Calculated properties

Formula & Space group & Case & Theory & Result & experimental value \\
\hline
ThCr2Si2-type BaRh2As2 & I4/mmm & - & r2SCAN meta-GGA & constant-volume heat capacity at 50 K 45.0 J/(mol K); constant-volume heat capacity at 100 K 85.5 J/(mol K); constant-volume heat capacity at 200 K 112.0 J/(mol K); constant-volume heat capacity at 298 K 118.5 J/(mol K); constant-volume heat capacity at 600 K 123.0 J/(mol K); constant-volume heat capacity at 1000 K 124.0 J/(mol K) & heat capacity 120 J/(mol K) (tetragonal ThCr2Si2 type, 300 K, heat capacity) \\
Ba$_2$In$_2$O$_5$ & Pmm2, #25 & - & r2SCAN meta-GGA & vibrational entropy at 50 K 26.1 J/(mol K); vibrational entropy at 100 K 82.8 J/(mol K); vibrational entropy at 200 K 181.8 J/(mol K); vibrational entropy at 298 K 254.7 J/(mol K); vibrational entropy at 600 K 398.7 J/(mol K); vibrational entropy at 1000 K 510.3 J/(mol K) & - \\
orthorhombic LaTiO3 & Pnma & +2.25% shear strain between [010] and [001] & PBEsol+DMFT & Sommerfeld coefficient γ 12.765 mJ/(mol K²) & - \\
K$_2$CdGeS$_4$ & I-42m, #121 & - & a learned potential, harmonic, at constant volume, without any electrons' part, on a structure that the potential relaxed and DFT didn't & harmonic heat capacity at 298 K by a learned potential 183.2 J/(mol K) & - \\
MoAs$_2$ & P6$_3$/mmc, #194 & - & PBEsol+DMFT & Sommerfeld coefficient γ 1.227 mJ/(mol K²) & - \\
YZrN2 & R-3m & - & r2SCAN meta-GGA & constant-volume heat capacity at 50 K 8.4 J/(mol K); constant-volume heat capacity at 100 K 31.2 J/(mol K); constant-volume heat capacity at 200 K 64.4 J/(mol K); constant-volume heat capacity at 298 K 80.4 J/(mol K); constant-volume heat capacity at 600 K 94.4 J/(mol K); constant-volume heat capacity at 1000 K 97.6 J/(mol K) & - \\
Ti$_3$NbZn$_2$ & P4/mmm, #123 & - & r2SCAN meta-GGA & hull distance 32 meV/atom; atomisation energy per atom 4.05 eV atom⁻¹; electronic DOS g(E$_F$) 0.63 per eV per atom; Sommerfeld parameter γ from the bare DOS at E$_F$ 9.00 mJ/(mol K²); theoretical density 6.24 g cm⁻³ & - \\
VSnTiS$_6$ & Cm, #8 & - & PBEsol+DMFT & Sommerfeld coefficient γ 23.283 mJ/(mol K²) & - \\
SrMnP & P4/nmm, #129 & at a pressure of 3 GPa & PBEsol+DMFT & Sommerfeld coefficient γ 28.575 mJ/(mol K²) & - \\
GaN & Cmc2$_1$, #36 & - & PET-OMAD-S (machine-learned potential) & orientation-averaged linear thermal expansion coefficient α$_L$(300 K) 4.123 ppm/°C; Grüneisen γ(300 K) 0.861; constant-pressure heat capacity (Cp) at 300 K 35.96 J/(mol K); S_298.15 33.86 J/(mol K) & GaN (P63mc): standard entropy 36.5 J/(mol K) (powder, 298 K, heat-capacity calorimetry); GaN (hexagonal, P63mc): linear thermal expansion coefficient 5.59 10⁻⁶/K; GaN (wurtzite, P63mc): heat capacity 35.3 J/(mol K) (300 K) \\
Cu$_2$SbF$_8$ & C2/m, #12 & - & r2SCAN+U & hull distance 97 meV/atom; electronic DOS g(E$_F$) 0.16 per eV per atom; Sommerfeld parameter γ from the bare DOS at E$_F$ 4.1 mJ/(mol K²); theoretical density 4.60 g cm⁻³; formation enthalpy with spin-orbit coupling -2.060 eV atom⁻¹ & - \\
YPt3Ge & P4mm & - & r2SCAN meta-GGA & hull distance 0.0 meV/atom; atomisation energy per atom 5.99 eV atom⁻¹; electronic DOS g(E$_F$) 0.40 per eV per atom; Sommerfeld parameter γ from the bare DOS at E$_F$ 4.75 mJ/(mol K²); theoretical density 13.3 g cm⁻³; formation enthalpy with spin-orbit coupling -0.947 eV atom⁻¹ & - \\
ScAlRh$_2$ & Immm, #71 & - & PBEsol+DMFT & Sommerfeld coefficient γ 1.180 mJ/(mol K²) & - \\
LaYO$_3$ & P2$_1$/m, #11 & - & r2SCAN meta-GGA & volume V at T = 300 K 18.91 Å3/atom; theoretical density at a temperature of 300 K 4.84 g cm⁻³; B$_{static}$ 83 GPa; 0 K bulk modulus 80 GPa; 300 K bulk modulus 77 GPa; heat capacity C$_p$ at 300 K 104.5 J/(mol K) & - \\
TiAl$_2$Si$_2$ & P-3m1, #164 & at the lattice parameters of ScAl$_2$Si$_2$ & PBEsol+DMFT & Sommerfeld coefficient γ 6.855 mJ/(mol K²) & - \\
SrFe$_5$P$_3$ & Cmcm, #63 & - & r2SCAN meta-GGA & hull distance 61 meV/atom; atomisation energy per atom 4.41 eV atom⁻¹; electronic DOS g(E$_F$) 0.50 per eV per atom; Sommerfeld parameter γ from the bare DOS at E$_F$ 10.62 mJ/(mol K²); theoretical density 5.84 g cm⁻³ & - \\
ZrIrRhIn & I-4m2 & - & PBEsol+DMFT & Sommerfeld coefficient γ 2.604 mJ/(mol K²) & - \\
Rh$_2$Ni$_3$ & - & (0001) thin film, around 10 Å thick, {111} surface in the parent cubic setting, substitutional Pt on the outermost Ni sites & PBEsol+DMFT & Sommerfeld coefficient γ 19.230 mJ/(mol K²) & - \\
Co$_2$PdPt$_2$ & C2/m, #12 & - & r2SCAN meta-GGA & hull distance 51 meV/atom; atomisation energy per atom 5.05 eV atom⁻¹; electronic DOS g(E$_F$) 0.74 per eV per atom; Sommerfeld parameter γ from the bare DOS at E$_F$ 8.70 mJ/(mol K²); theoretical density 14.8 g cm⁻³; formation enthalpy with spin-orbit coupling -0.064 eV atom⁻¹ & - \\
NdTiGe & P4/nmm & (001) surface, 7.8 Å film & PBEsol+DMFT & Sommerfeld coefficient γ 11.790 mJ/(mol K²) & - \\
LaNiGa & Pnma & double counting: fixed, bands: r2scan, kelvin: 600 & r2SCAN+DMFT at 600 K with a fixed double counting & magnetic-ion character at the poorer band edge in DMFT, set to 0 if gapless or if a wide band determines the gap 0.00 %; electronic heat capacity coefficient by DMFT 5.1 mJ/(mol K²) & - \\
Zr$_2$InN MAX phase & - & element: In & r2SCAN, harmonic & upper edge divided by lower edge of the lowest-frequency gap in the r2SCAN phonon spectrum (set to 1 without a gap) 1.03; r2SCAN ZPE 44.0 meV/atom; DFT (r2SCAN) vibrational entropy at T = 298 K 112.0 J/(mol K); mean vibration frequency of indium atoms with the r²SCAN meta-GGA 109 cm^-1; mean force constant of In (r2SCAN) 90 N/m; 1D u$_{rms}$(In) at 0 K (r2SCAN) 0.0387 angstrom & - \\
La$_5$NiGe$_2$ & Pbam, #55 & - & r2SCAN meta-GGA & hull distance 0.0 meV/atom; atomisation energy per atom 4.67 eV atom⁻¹; electronic DOS g(E$_F$) 0.51 per eV per atom; Sommerfeld parameter γ from the bare DOS at E$_F$ 9.68 mJ/(mol K²); theoretical density 6.46 g cm⁻³ & - \\
InSb$_2$S$_4$Cl & C2/m, #12 & - & r2SCAN+rVV10 & vibrational entropy at 50 K 39.2 J/(mol K); vibrational entropy at 100 K 102.4 J/(mol K); vibrational entropy at 200 K 205.6 J/(mol K); vibrational entropy at 298 K 277.6 J/(mol K); vibrational entropy at 600 K 411.2 J/(mol K); vibrational entropy at 1000 K 512.0 J/(mol K) & - \\
Na$_3$BiO$_3$ & I-43m, #217 & - & r2SCAN meta-GGA & vibrational entropy at 50 K 16.1 J/(mol K); vibrational entropy at 100 K 53.9 J/(mol K); vibrational entropy at 200 K 128.8 J/(mol K); vibrational entropy at 298 K 184.8 J/(mol K); vibrational entropy at 600 K 297.5 J/(mol K); vibrational entropy at 1000 K 384.3 J/(mol K) & - \\
cooperite (PtS) & - & - & r2SCAN meta-GGA & volume V at T = 300 K 18.77 Å3/atom; theoretical density at a temperature of 300 K 10.05 g cm⁻³; B$_{static}$ 136 GPa; 0 K bulk modulus 134 GPa; 300 K bulk modulus 133 GPa; heat capacity C$_p$ at 300 K 43.4 J/(mol K) & volume 18.36 Å³/atom (diffraction), density 10.254 g/cm³ (cooperite, X-ray), heat capacity 43.4 J/(mol K) (298.15 K, evaluated table of thermochemical data) \\
Sr$_3$Al$_2$O$_6$ & I4/mmm, #139 & - & r2SCAN, harmonic, at constant volume & molar heat capacity at constant volume at 298 K (harmonic, r²SCAN) 213 J/(mol K) & Sr3Al2O6 (Pa-3): heat capacity 209.15 J/(mol K) (298 K) \\
TaWMo6 & P4/mmm & - & r2SCAN meta-GGA & hull distance 6 meV/atom; atomisation energy per atom 6.28 eV atom⁻¹; electronic DOS g(E$_F$) 0.41 per eV per atom; Sommerfeld parameter γ from the bare DOS at E$_F$ 7.60 mJ/(mol K²); theoretical density 12.27 g cm⁻³; formation enthalpy with spin-orbit coupling -0.068 eV atom⁻¹ & - \\
Sn(SO$_4$)$_2$·2H$_2$O & P2$_1$/c, #14 & - & r2SCAN+rVV10 & vibrational entropy at 50 K 22 J/(mol K); vibrational entropy at 100 K 70 J/(mol K); vibrational entropy at 200 K 162 J/(mol K); vibrational entropy at 298 K 243 J/(mol K); vibrational entropy at 600 K 437 J/(mol K); vibrational entropy at 1000 K 614 J/(mol K) & - \\
CuZn$_3$ & Cmcm, #63 & - & r2SCAN meta-GGA & hull distance 18 meV/atom; atomisation energy per atom 2.15 eV atom⁻¹; electronic DOS g(E$_F$) 0.21 per eV per atom; Sommerfeld parameter γ from the bare DOS at E$_F$ 2.00 mJ/(mol K²); theoretical density 8.19 g cm⁻³ & - \\
Ca$_4$MgAl$_2$ & R-3m, #166 & - & r2SCAN meta-GGA & hull distance 66 meV/atom; atomisation energy per atom 2.60 eV atom⁻¹; electronic DOS g(E$_F$) 0.73 per eV per atom; Sommerfeld parameter γ from the bare DOS at E$_F$ 12.04 mJ/(mol K²); theoretical density 1.86 g cm⁻³ & - \\
YSc$_3$ & Pmmn, #59 & - & r2SCAN meta-GGA & hull distance 26 meV/atom; atomisation energy per atom 4.03 eV atom⁻¹; electronic DOS g(E$_F$) 0.86 per eV per atom; Sommerfeld parameter γ from the bare DOS at E$_F$ 8.16 mJ/(mol K²); theoretical density 3.43 g cm⁻³ & - \\